* Sc8P3NS4 (R-3m, rhombohedral): r2SCAN convex hull distance ΔE_hull 70 meV per atom, E_coh 5.63 eV per atom, density of states at the Fermi energy 0.35 per eV per atom, bare Sommerfeld coefficient 13.3 mJ/(mol K²), ρ_calc 3.56 g cm⁻³
* AlCoFeB2 (Amm2, orthorhombic): r2SCAN convex hull distance ΔE_hull 53 meV per atom, E_coh 5.34 eV per atom, density of states at the Fermi energy 0.43 per eV per atom, bare Sommerfeld coefficient 5.00 mJ/(mol K²), ρ_calc 6.06 g cm⁻³
* CoRh5 (P-3m1, trigonal), biaxial ε_∥ = -0.5%, (0001) plane: PBEsol+DMFT Sommerfeld coefficient 35.208 mJ/(mol K²)
* Ni2La3B2N3 (I4/mmm, tetragonal): r2SCAN convex hull distance ΔE_hull 14 meV per atom, E_coh 5.93 eV per atom, density of states at the Fermi energy 0.35 per eV per atom, bare Sommerfeld coefficient 8.2 mJ/(mol K²), ρ_calc 7.06 g cm⁻³; vs measured: Sommerfeld coefficient 26 mJ/(mol K²) (roughly, with some nitrogen vacancies, from the low-temperature heat capacity, on a polycrystal), density 6.942 g/cm³ (tetragonal, calculated from X-ray cell)
* Ga3K2 (I4/mmm, tetragonal): a learned potential, harmonic, on a structure that the potential relaxed and DFT didn't upper edge divided by lower edge of the lowest-frequency gap in the phonon spectrum computed with a machine-learning force field (1 without a gap) 1, ZPE (MLIP) 21.7 meV per atom, S_vib (298 K, MLIP) 214.5 J/(mol K)
* Y5SbTe4 (I4/mmm): r2SCAN+rVV10 convex hull distance ΔE_hull 22 meV per atom, E_coh 4.99 eV per atom, density of states at the Fermi energy 0.45 per eV per atom, bare Sommerfeld coefficient 10.5 mJ/(mol K²), ρ_calc 6.13 g cm⁻³, formation energy per atom including spin-orbit coupling -1.529 eV per atom
* Ta2HfSe4S2 (Pm, monoclinic): r2SCAN+rVV10 convex hull distance ΔE_hull 87 meV per atom, E_coh 5.63 eV per atom, density of states at the Fermi energy 0.21 per eV per atom, bare Sommerfeld coefficient 4.32 mJ/(mol K²), ρ_calc 7.59 g cm⁻³, formation energy per atom including spin-orbit coupling -1.144 eV per atom
* HgPrCsSe3 (Cmcm, orthorhombic): r2SCAN+rVV10 heat capacity C_v at 50 K 81.0 J/(mol K), heat capacity C_v at 100 K 122.4 J/(mol K), heat capacity C_v at 200 K 141.6 J/(mol K), heat capacity C_v at 298 K 145.8 J/(mol K), heat capacity C_v at 600 K 148.8 J/(mol K), heat capacity C_v at 1000 K 149.4 J/(mol K)
* Ti7ZrN8 (Fm-3m, cubic): r2SCAN vibrational entropy S_vib at T = 50 K 5 J/(mol K), vibrational entropy S_vib at T = 100 K 42 J/(mol K), vibrational entropy S_vib at T = 200 K 152 J/(mol K), vibrational entropy S_vib at T = 298 K 258 J/(mol K), vibrational entropy S_vib at T = 600 K 494 J/(mol K), vibrational entropy S_vib at T = 1000 K 688 J/(mol K)
* La2PtAg (P4/mmm): r2SCAN convex hull distance ΔE_hull 79 meV per atom, E_coh 4.82 eV per atom, density of states at the Fermi energy 1.01 per eV per atom, bare Sommerfeld coefficient 9.52 mJ/(mol K²), ρ_calc 9.26 g cm⁻³, formation energy per atom including spin-orbit coupling -0.697 eV per atom
* TiCo2In (Fm-3m): PBEsol+DMFT Sommerfeld coefficient 28.808 mJ/(mol K²)
* Sn2AuNaCl6 (Pa-3, cubic): a learned potential, harmonic, on a structure that the potential relaxed and DFT didn't upper edge divided by lower edge of the lowest-frequency gap in the phonon spectrum computed with a machine-learning force field (1 without a gap) 1.09, ZPE (MLIP) 27.6 meV per atom, S_vib (298 K, MLIP) 416 J/(mol K)
* MgZr6In (Pm-3): r2SCAN convex hull distance ΔE_hull 60 meV per atom, E_coh 4.88 eV per atom, density of states at the Fermi energy 0.43 per eV per atom, bare Sommerfeld coefficient 8.08 mJ/(mol K²), ρ_calc 6.31 g cm⁻³
* Cu3Ni3Te (C2/m, monoclinic): PET-OMat, harmonic, at constant volume, on a structure that the potential relaxed and DFT didn't harmonic heat capacity at 298 K by a learned potential 164.5 J/(mol K)
* TiNb2Sn (P42/mmc): PBEsol+DMFT Sommerfeld coefficient 20.532 mJ/(mol K²)
* Nb2ZnC (P63/mmc), -1% biaxial strain in the (10-10) plane: PBEsol+DMFT Sommerfeld coefficient 2.700 mJ/(mol K²)